Simulation summary

compound; symmetry; case; experiment; theory; remark; highest Γ-point phonon frequency [1/cm]
SbAlF6; R-3, #148; -; -; PET-OMat-S (machine-learned potential); without LO-TO splitting; 584
PbBi2S4; R-3m; -; -; rVV10; without LO-TO splitting; 243
YbRbI3; Pnma, #62; -; -; r2SCAN+rVV10; without LO-TO splitting; 129
AcAgOSe; P4/nmm; +1% biaxial strain in the (110) plane; -; r2SCAN; without LO-TO splitting; 423
Ba6Sr2MgCa3; Imm2; +1.5% uniaxial strain along [100], other dimensions held; -; r2SCAN; without LO-TO splitting; 123
AlAgO2; P63/mmc, #194; -; AlAgO2 (3-layer polytype, R-3m): highest zone-centre phonon 711 cm⁻¹ (powder, Raman); r2SCAN; without LO-TO splitting; 807
Ca2SrTe3; P-3m1, #164; -; -; PET-OMAD-S (machine-learned potential); without LO-TO splitting; 217
Ga4BAs4Sb; R3m, #160; -; -; r2SCAN; without LO-TO splitting; 618
PtSrBaBr; P21/m, #11; -; -; HSEsol; without LO-TO splitting; 137
ScBiO4; P2/c, #13; -; -; HSE06; without LO-TO splitting; 699
OsOBr2; Immm, #71; in the OsOCl2 lattice; -; rVV10; without LO-TO splitting; 824
BiAsSe3; R3m, #160; -; -; r2SCAN+rVV10; without LO-TO splitting; 219
Ba4B2O6BrCl; P3m1; -; -; PBEsol; without LO-TO splitting; 1204
MnNbF6; Fm-3m; -; -; r2SCAN+U; "has imaginary modes; without LO-TO splitting"; 653
monoclinic GaTe; C2/m, #12; -; highest zone-centre phonon 284 cm⁻¹ (Raman scattering); r2SCAN+D3(BJ); without LO-TO splitting; 286
ordered Hf0.25Zr0.75C; Cm, #8; in the HfZr3B4 lattice; -; PET-OMAD-S (machine-learned potential); without LO-TO splitting; 501
r-BS; R-3m; -; highest zone-centre phonon 1041 cm⁻¹ (rhombohedral layered r-BS, powder, Raman scattering); r2SCAN+rVV10; without LO-TO splitting; 1046
H; P63/mmc, #194; P = 1 GPa; -; PET-MAD-S 1.6+D3(BJ) (machine-learned potential); without LO-TO splitting; 4444
Ba2Zn2O2TeSe; P3m1; -; -; r2SCAN; without LO-TO splitting; 583
half-Heusler BiNiGd; -; -; -; r2SCAN; without LO-TO splitting; 155
Ni2Pd4Ti2B; I4/mmm, #139; -; -; PBEsol; without LO-TO splitting; 607
SrCaTe2; R-3m; -; -; PBEsol; without LO-TO splitting; 195
SbF3; Ama2, #40; -; -; HSE06+D3; without LO-TO splitting; 588
TaAsO5; P4/nmm, #129; -1.2% [110] uniaxial strain; -; PBEsol; without LO-TO splitting; 992